Simulation summary

1. LiKO (P63/mmc): HSE06 theoretical direct gap Eg^dir 4.19 eV, D_calc 2.51 g/cm^3, formation energy with respect to competing phases 87 meV atom⁻¹
2. CdCu2SiTe2Se2 (111) surface (Fmm2), top layer a half-occupied layer of Cd, then Te, from the bulk band edges: HSE06 surface electron affinity (EA) 3.63 eV
3. AlLi2B5O10 (P21/c): r2SCAN mean atomic volume 10.3 Å³ per atom [observed: volume = 10.29 Å³/atom (295 K, diffraction)]
4. Al8Cs8AsTe15 (P1): PBEsol highest spin moment of any atom 0.354 μB
5. CaMnO2 (Pmmn), at 2 GPa: HSE06 magnetic moment 1.25 μB per atom
6. BiRb3S3 (P213): r2SCAN+rVV10 occupied S 3p band center relative to the valence band maximum -0.87 eV
7. Sn2RhSc8 (Immm): r2SCAN PDOS(EF) of scandium 3d orbitals per eV per atom of Sc 0.76, PDOS(EF) of rhodium 4d orbitals per eV per atom of Rh 0.21, PDOS(EF) of tin 5s orbitals per eV per atom of Sn 0.009, PDOS(EF) of tin 5p orbitals per eV per atom of Sn 0.11
8. tetragonal BaTiO3 (P4mm), Cu on Ti's site: DD-RSH-CAM (remark: further charges may be stable; By its imaginary polar vibration the perfect crystal would distort at 0 K, and these numbers are for the undistorted form) ZPL of the conduction-band-to-defect transition (initial charge state -1) 3.27 eV, E_rel (e⁻ capture at q = -1) 1.24 eV, average vibrational quantum for electron capture by a centre of charge -1 55 meV, lower bound on the Huang–Rhys factor S for electron capture in charge state -1 22.6, classical electron capture barrier ΔEb (initial charge -1) 0.84 eV, vertical emission energy for radiative electron capture by the -1 state 2.04 eV
9. Bi3S4Cl (C2/m): r2SCAN+rVV10 occupied Cl 3p band center relative to the valence band maximum -2.38 eV
10. BaBi(CO3)2 (C2/c): r2SCAN mean Bader atomic volume of barium 22.9 Å^3, mean Bader atomic volume of bismuth 26.0 Å^3, mean Bader atomic volume of carbon 3.2 Å^3, mean Bader atomic volume of oxygen 15.6 Å^3
11. C12H16CuN4O4 (P21/c): r2SCAN+rVV10 energy above hull (E_hull) 186 meV atom⁻¹, cohesive energy Ec 4.74 eV atom⁻¹, D_calc 1.68 g/cm^3
12. YCu9Ga2 (I41/amd): r2SCAN PDOS(EF) of yttrium 4d orbitals per eV per atom of Y 1.12, PDOS(EF) of copper 3d orbitals per eV per atom of Cu 0.13, PDOS(EF) of gallium 4s orbitals per eV per atom of Ga 0.076, PDOS(EF) of gallium 4p orbitals per eV per atom of Ga 0.67
13. Y2In2B3N7 (Imm2): PET-OMat-S (machine-learned potential) mean atomic volume 11.4 Å³ per atom
14. C15H18N2O (P-1): r2SCAN+rVV10 splitting of the top two valence bands 0.04 eV
15. double perovskite calcium magnesium tungstate, Li on the Ca site (Li_Ca): HSE06 (remark: further charges may be stable) (+/-) charge transition level above the VBM 1.06 eV, (+/-) charge transition level below the CBM 3.79 eV
16. Nb2Ge (I4/mmm): r2SCAN mean Bader atomic volume of niobium 15.8 Å^3, mean Bader atomic volume of germanium 20.0 Å^3